DFT results

Q: What does r²SCAN give for tetragonal Mn2Co2NiRhAl2 in P-4m2?
A: The magnetization is 1.09 T and the spin polarization at EF is 56 %.

Task: estimate the MACE-MPA-0 (machine-learned potential) result for hexagonal YIr in P63/mmc.
Answer: frequency of the lowest Γ-point optical mode (negative values denote imaginary frequencies) 90.64 cm⁻¹

Task: estimate the r2SCAN+rVV10 result for bilayer Re3Se4Cl.
Answer: work of adhesion (Wad) 0.350 J/m2, interfacial shear stiffness 19.8 GPa/nm and vertical distance between the layers' facing surface atoms 0.201 Å

Task: estimate the r2SCAN with HSE06 band edges result for a lutetium self-interstitial (Lu_{i}) in monoclinic Lu2WO6 in P2/c.
Answer: ZPL energy for hole capture by the +2 charge state 3.42 eV, reorganisation energy λ for hole capture by a centre of charge +2 0.87 eV, mean phonon energy of the q → q + 1 hole-capture transition with q = +2 73 meV, lower-bound Huang-Rhys factor for capture of a hole by the defect with charge +2 11.9, classical NMP hole-capture barrier (initial charge state +2) 1.87 eV and free-to-bound emission peak (radiative hole capture, initial q = +2) 2.55 eV

Task: estimate the r²SCAN result for orthorhombic Ca2Au3Sb in Fmmm.
Answer: R(450 nm) 42 %, R(550 nm) 54 %, R(633 nm) 52 % and R(650 nm) 52 %

Task: estimate the r²SCAN result for orthorhombic V2MoO8 in Cmm2 (ε = +1.5% along [100], all other strain components zero).
Answer: hole conductivity effective mass (directional harmonic mean) 1.973 mₑ, strain energy 2.523 meV per atom and uniaxial stress (tension positive) 4.456 GPa

Task: estimate the r2SCAN + SOC result for holes in Cu2ZnGeSe2S2 in Pmn21 (remark: The undoped crystal's own electrons and holes change the coefficient by 10 μV/K or more up to 10¹⁸ per cm³ at 600 K and up to 10¹⁹ at 900 K, and the second set's often at heavier doping and lower temperature too. Those values, of which some even have their sign reversed, hang on the gap, and on giving electrons and holes the same relaxation time. r2SCAN usually makes a gap too narrow. HSE06 gives these bands a gap of 1.45 eV).
Answer: thermoelectric power (TEP) at 900 K with doping of 1e+18 per cubic centimetre -41 uV/K, thermoelectric power (TEP) at 900 K with doping of 1e+19 per cubic centimetre 434 uV/K, thermoelectric power (TEP) at 900 K with doping of 1e+20 per cubic centimetre 281 uV/K and thermoelectric power (TEP) at 900 K with doping of 1e+21 per cubic centimetre 138 uV/K

Q: What does HSE06 give for triclinic Cd2Hg4TeS3Se2 in P1?
A: The computed energy gap is 0.63 eV.

Task: estimate the r²SCAN result for a neutral O vacancy in NiVO4 in C2/c.
Answer: change in net spin moment caused by a single vacancy 2 μ_B

Q: What does r²SCAN give for a disordered solid solution of La3Ir0.125Ta0.875O7 in Cmcm (remark: The cell didn't keep the structure that is given, since the atoms of one kind of site moved 0.14 Å together, so its values are those of a distorted form)?
A: The alloy mixing energy E_mix is 0.6 meV per atom, the interaction parameter Ω is 0.064 eV per shared site, the theoretical density is 7.16 g cm⁻³ and the unit-cell volume increase over the Vegard value is 0.4 %.

Task: estimate the r²SCAN result for hexagonal Zr3In3Al2 in P-62m.
Answer: In NQCC (absolute value) 151 MHz, max. NQR freq. (In) 25.2 MHz, Vzz at the Al nucleus 0.55 ×10²¹ V/m², EFG asymmetry parameter η at the Al site 0.00, Al NQCC (absolute value) 1.96 MHz and max. NQR freq. (Al) 0.587 MHz

Task: estimate the r2SCAN + SOC result for monoclinic TaNi2Se6 in C2/m.
Answer: spin magnetization 0.05 T

Q: What does MS-PBEl give for Cr3Si-type V3Pt (under biaxial strain of +1.6% in the (001) plane)?
A: The average volume per atom is 13.9 Å³/atom.
In the lab, unstrained V3Pt (Pm-3n) shows a volume of 13.89 Å³/atom (diffraction).

Q: What does r²SCAN give for hexagonal Sm3CuSnS7 in P63?
A: The static dielectric constant is 15.0.

Q: What does r²SCAN give for descloizite (lead zinc vanadate hydroxide)?
A: The 3d orbital population per V atom (occupied states) is 2.9, the mean energy of the filled vanadium 3d states measured from the valence band edge is -3.39 eV, the 2p orbital population per O atom (occupied states) is 4.9, the mean energy of the filled oxygen 2p states measured from the valence band edge is -2.73 eV, the 1s orbital population per H atom (occupied states) is 0.3 and the mean energy of the filled hydrogen 1s states measured from the valence band edge is -6.35 eV.

Task: estimate the r2SCAN+U and HSE06 result for monoclinic Ca2TiTaO6 in C2/m.
Answer: wavenumber ν̃ of the most intense IR line 190 cm⁻¹, intensity of the strongest infrared line 2768 km/mol, total infrared absorption intensity 12505 km/mol and highest polar longitudinal optical phonon frequency 782 cm⁻¹

Q: What does r²SCAN give for tetragonal RuPdPt6 in P4/mmm?
A: The magnetization M is 0.00 Bohr magnetons per atom.

Task: estimate the r2SCAN+rVV10 result for tetragonal RaCrS2 in P4/nmm.
Answer: magnetization M 0.00 Bohr magnetons per atom

Task: estimate the the study of adsorption in HSE06 (starting from r2SCAN+rVV10's structures) result for the (111) surface of cubic UN2 (uranium dinitride) in Fm-3m.
Answer: H adsorption energy (HSE06) -1.41 eV

Task: estimate the r2SCAN+U result for rhombohedral Sr6InCr(BO3)6 in R-3 (T = 600 K).
Answer: κL along a in a single 100 nm grain 1.3 W/(m K), single-grain lattice thermal conductivity κl (b axis, 100 nm grain) 1.3 W/(m K) and c-axis lattice thermal conductivity of a single 100 nm grain 1.6 W/(m K)

Task: estimate the r²SCAN result for Y2CuAu3Ga4 in P-4m2.
Answer: interband contribution to ε2 at 0.5 eV 56, interband contribution to ε2 at 0.75 eV 37, interband contribution to ε2 at 1 eV 20, interband contribution to ε2 at 1.25 eV 15, interband contribution to ε2 at 1.5 eV 18 and interband contribution to ε2 at 2 eV 13

Task: estimate the HSE06 result for the indium-nitrogen pair (InHf–NO) in monoclinic hafnium(IV) oxide in P21/c (remark: shallow levels aren't counted).
Answer: most positive stable net charge 4 e and minimum stable charge -2 e

Task: estimate the r²SCAN result for CsBaSiO3(OH) in P21.
Answer: splitting of the top two valence bands 0.00 eV

Task: estimate the r²SCAN result for orthorhombic HfAuSi in Cmcm.
Answer: density of states at the Fermi level with spin-orbit coupling 0.37 per eV per atom